Computed values

crystal; space group; case; functional; remark; result; expt.
tetragonal praseodymium orthovanadate; I41/amd; -; r²SCAN; -; "theoretical density 4.77 g cm⁻³; energy relative to competing phases -257 meV/atom"; density 4820 kg/m³
tetragonal HgCdGeTe4; I-4; -; HSE; -; calculated minimum direct band gap 0.91 eV; -
marcasite ruthenium diphosphide; -; -; PET-OMAD, quasi-harmonic to first order (on a structure that the potential relaxed and DFT didn't); -; "direction-averaged linear CTE at 300 K (MLIP) 5.2 ppm/K; average coefficient of linear thermal expansion between 300 and 1000 K from a machine-learned interatomic potential 6.0 ppm/K; Grüneisen parameter γ at 300 K (MLIP) 1.13; αa(300 K) from a machine-learned interatomic potential 8.4 ppm/K; linear thermal expansion coefficient along the b axis at 300 K from a machine-learned potential 5.3 ppm/K; MLIP-predicted c-axis CTE at 300 K 2.0 ppm/K"; -
BSeBr; Pnma; gap: HSE06, wavelength: 589, thickness: 500; r2SCAN with independent particles and HSE06's gap, at 589 nm; -; "real part of the complex refractive index at 589 nm 2.16; optical anisotropy Δn (589 nm) 0.764"; -
monoclinic CdB6O10; C2; -; HSE; -; formation energy from the elements -2.31 eV per atom; -
hexagonal Zn2SSe; P63mc; +3% biaxial strain in the (0001) plane, other dimensions held; Stillinger-Weber (force field); -; wavenumber of the lowest-lying optical phonon at the Brillouin zone centre (negative if imaginary) 60.30 cm^-1; -
bcc niobium; -; -; GGA-PBEsol; -; cell volume per atom 17.5 Å^3/atom; volume 18.07 Å³/atom (diffraction)
tetragonal MgBeF4; I-4; -; r²SCAN; without LO-TO splitting; highest-frequency Γ mode without LO–TO splitting 811 cm^-1; -
Nb2CP MAX phase; -; -; BLYP; -; cell volume per atom 14.3 Å^3/atom; -
Ba4Ge4H; Pmmn; -; r2SCAN+rVV10; -; formation energy from the elements -0.68 eV per atom; -
trigonal Ce2AsON; P3m1; -; r²SCAN; -; formation energy from the elements -2.26 eV per atom; -
tetragonal CoAl3; P4/mmm; -; DFT-LDA; -; wavenumber of the lowest-lying optical phonon at the Brillouin zone centre (negative if imaginary) 95.71 cm^-1; -
cubic sodium tantalate; -; -; r²SCAN; -; cell volume per atom 12.3 Å^3/atom; volume 12.15 Å³/atom (diffraction)
triclinic Hg3In2Se5I2; P1; -; r2SCAN+rVV10; -; cell volume per atom 31.2 Å^3/atom; -
monoclinic Pb2SnIF5; Cm; -; optB86b-vdW; -; magnetic moment 0.00 Bohr magnetons per atom; -
tetragonal Sr2NiRhO6; I4/m; pH: 14; a Pourbaix diagram (r2SCAN+U, with tabulated energies of ions and oxides); -; "energy above the Pourbaix hull at pH = 14 and E = 1.6 V 0.08 eV per atom; mole fraction of constituent elements other than O and H leached or evolved as gas at 1.6 V, pH 14 50 %; V(O-containing solid products)/V(parent) at pH 14, E = 1.6 V 0.5"; -
orthorhombic magnesium orthoborate; Pnnm; -; HSE; -; calculated minimum direct band gap 7.62 eV; -
rhombohedral K2Cu3RhO6; R-3m; -; r²SCAN; -; formation energy from the elements -1.05 eV per atom; -
rhombohedral K2Na(SCN)3; R3; -; r²SCAN; with a line 92% as strong at 133 cm⁻¹; wavenumber of the most intense Raman band in the region above 50 cm⁻¹ 120 cm^-1; -
tetragonal MoTaW2; P4mm; on the lattice of TiTaW2; r²SCAN; -; "N(E) within ~0.2 eV of EF 0.409 states/eV per atom; mean carrier speed at the Fermi energy 7.308 10⁵ m/s; free-carrier plasma energy averaged over all directions 7.006 eV; intraband plasma frequency ωp (E ∥ ab) 7.092 eV; c-axis Drude plasma frequency 6.830 eV; direction-averaged resistivity scaling figure of merit (ρ0λ) 8.979 10⁻¹⁶ Ω m²"; -
trigonal CaMgMnN2; P-3m1; -; r²SCAN; -; formation energy from the elements -0.85 eV per atom; -
half-Heusler TiPtGe; -; -; r²SCAN; -; cell volume per atom 17.6 Å^3/atom; -
cubic ZnCoCr4O8; F-43m; -; r2SCAN+U; -; formation energy from the elements -2.19 eV per atom; -
trigonal Cr2UO6; P-31m; -; r²SCAN; -; "largest local moment 2.29 μ_B; magnetisation μ0M 0.00 T; lowest energy among non-FM spin configurations, referenced to FM -50.2 meV per magnetic atom"; -
Sr2RhAg; Fm-3m; -; r²SCAN; -; "theoretical density 6.18 g cm⁻³; cohesive energy per atom 3.13 eV per atom; electronic DOS g(EF) 0.194 per eV per atom"; -
trigonal Mg5In; P-3m1; -; r²SCAN; -; "theoretical density 2.84 g cm⁻³; energy relative to competing phases 57 meV/atom; cohesive energy per atom 1.84 eV per atom; electronic DOS g(EF) 0.40 per eV per atom"; -
CaMgPH; P3m1; -; r²SCAN; -; magnetic moment 0.00 Bohr magnetons per atom; -
monoclinic Li2TiTe3; C2/m; -; r²SCAN; -; magnetic moment 0.00 Bohr magnetons per atom; -
monoclinic La2CdSe2Br4; C2/m; temperature: 300; Boltzmann equation in PET-MAD, on a structure that the potential relaxed and DFT didn't; -; "coherence (tunnelling) conductivity normalised to total κL at 300 K (BTE, MLIP force constants) 14 %; MLIP-BTE ratio of four-phonon to total scattering for heat-conducting modes at T = 300 K 7 %; Λ at κ_cum/κL = 0.5 (MLP-based phonon BTE, 300 K) 10.1 nm"; -
RaBaBi; I4/mmm; wavelength: 633, thickness: 10; r2SCAN+rVV10, for the best-conducting or the mean polarisation; above a zero of ε1 at 0.59 eV that is too damped to count; first plasmon energy Ep (best-conducting or mean polarisation) 8.70 eV; -
rhombohedral SiTaC2; R-3m; -; r²SCAN; -; cell volume per atom 9.8 Å^3/atom; -
orthorhombic ThTcSi; Pnma; (1 0 1) slab; RPBE; -; "RPBE ΔE_ads(*H) -0.64 eV; RPBE ΔE_ads(*N) -1.23 eV; hydrogen adsorption energy minus nitrogen adsorption energy calculated with the RPBE functional 0.59 eV"; -